Simulation summary

crystal; symmetry; case; functional; result; measured
Mg2MnNi2; Immm; -; r2SCAN; "ρλ product along the least favorable axis 14.6 ×10⁻¹⁶ Ω m²; transport spin polarisation 37 %"; -
K2ScInO4; P-3m1; 1 + 1 superlattice; PBEsol; conduction-band effective mass 0.46 m₀; -
ordered Mg0.5Zn0.5S; Cm; at 600 K; r2SCAN; "50% thermal conductivity accumulation frequency at 100 nm grain size 67 cm-1; 90% thermal conductivity accumulation frequency at 100 nm grain size 147 cm-1"; -
gadolinium gallium garnet (Gd3Ga5O12); -; -; r2SCAN+U, at the ground state's structure; estimated depth of the Ce³⁺ 5d level below the conduction band edge -0.26 eV; -
Ba2PuO3; Cmc21; -; r2SCAN shifted to the HSE06 gap; "refractive index extrapolated to infinite wavelength 2.46; optical dielectric constant 6.07; refractive index at 589 nm 2.34; long-wavelength refractive-index anisotropy 0.234; Δn(589 nm) 0.340; direct absorption onset at α = 1 μm⁻¹ 1.27 eV"; -
TiRu2Pt2Al3; P4mm; -; PBEsol; B_0 215 GPa; -
Hf2AgIn; P4/mmm; -; r2SCAN; ρλ product along the least favorable axis 19.0 ×10⁻¹⁶ Ω m²; -
bismuth selenide; R-3c; -; PBEsol; volume 31 Å^3/atom; Bi2Se3 (R-3m): volume = 28.38 Å³/atom (diffraction)